Computed values

With PBEsol, we obtain for Na2TeBr4I2 in I4/m a frequency of the lowest Γ-point optical mode (negative values denote imaginary frequencies) of -32.70 cm-1.

With PBEsol, we obtain for Lu2SiSe in R-3m a DOS near E_F (about ±0.2 eV) of 0.251 states/eV per atom, a Fermi-surface average of v_F of 5.139 10⁵ m/s, an isotropic shear modulus μ (Hill approximation) of 45.54 GPa, a Hill Young's modulus E_H of 113.5 GPa, a C11 of 123.7 GPa and a C12 of 43.77 GPa.

Calculations on BaAg5Cd in I-4m2 with r2SCAN yield an imaginary part of the dielectric constant due to interband transitions at 3 eV of 4.4 and an imaginary part of the dielectric constant due to interband transitions at 5 eV of 4.6.

With r2SCAN, we obtain for BaNiGe3 in I4mm a magnitude of the Ni quadrupole coupling constant of 7.84 MHz and a highest nuclear quadrupole resonance frequency of nickel of 3.92 MHz.

Calculations on RbLi2H3 in Immm with PBEsol yield a compression modulus of 25 GPa.

Calculations on MnAu2 in I4/mmm with r2SCAN yield a single-axis rms displacement u_rms (Mn, 298 K) of 0.093 angstrom and a single-axis rms displacement u_rms (Au, 298 K) of 0.098 angstrom.

With r2SCAN, we obtain for ZnGaAl in I4mm a mean Bader atomic volume of zinc of 15.9 Å3, a mean Bader atomic volume of gallium of 17.9 Å3 and a mean Bader atomic volume of aluminum of 13.7 Å3.

Calculations on KErW2O8 in C2/c with r2SCAN yield a particle elongation (Gibbs–Wulff construction) of 1.046, a flatness of the minimum-surface-energy crystal shape of 1.16, an area fraction of the dominant facet family in the Wulff shape of 41 %, an average surface energy γ_avg of the Wulff particle of 0.74 J/m^2, a formation energy ΔE_f for a 5 nm crystallite of -2.716 eV per atom and an equilibrium crystal shape (ECS) sphericity Ψ of 0.91.

Calculations on schafarzikite (FeSb2O4) with PBE+U yield a local spin moment on Fe of 3.44 μ_B. Experimentally, it has an ordered moment of 3.8 μB (for Fe, 4.2 K, neutron powder diffraction).

Calculations on Ba2Pd6InGe in C2/m with r2SCAN yield a σ_abs/V for a small spherical nanoparticle in water at λ = 400–700 nm of 18 μm²/μm³ and a σ_abs/V for a small spherical nanoparticle in water at λ = 700–1350 nm of 6.9 μm²/μm³.

With r2SCAN, we obtain for a nearest-neighbor Cl_O–Mg_Zr pair in baddeleyite (ZrO2) a metastable (3+/2+) defect level above the top of the valence band of 0.15 eV and a metastable (0/1-) defect level above the top of the valence band of 0.25 eV.

With r2SCAN+rVV10, we obtain for CsKLiBr3 in Cmcm an electron effective mass of 0.40 m0.

With SevenNet-0 (machine-learned potential), we obtain for HfSiC2 in R3m a frequency of the lowest Γ-point optical mode (negative values denote imaginary frequencies) of 139.1 cm-1.

Calculations on BeMgSe2 in P-4m2 with MACE-MPA-0 (machine-learned potential) yield a C44 of 31.10 GPa, a Hill-averaged Poisson ratio of 0.299, an aggregate compressional wave velocity V_P of 5.111 km s⁻¹, a transverse sound velocity v_t of the polycrystalline aggregate of 2.736 km s⁻¹ and a θ_D from elastic constants of 324.6 K.

With r2SCAN+rVV10, we obtain for NbWS4 in Pm an elastic shear modulus of 37.8 GPa, a Young's modulus of elasticity of 93.0 GPa, a Poisson's ratio ν of 0.23, a calculated density of 6.00 g cm⁻³, an incompressibility K of 42.1 GPa and a universal anisotropy index A^U of 5.5.

With r2SCAN, we obtain for Sr2Ca3Sn4 in P21/c an EFG V_zz (Sr) of 3.40 ×10²¹ V/m², an EFG asymmetry (Sr) of 0.30, a magnitude of the Sr quadrupole coupling constant of 25.0 MHz and a highest nuclear quadrupole resonance frequency of strontium of 4.14 MHz.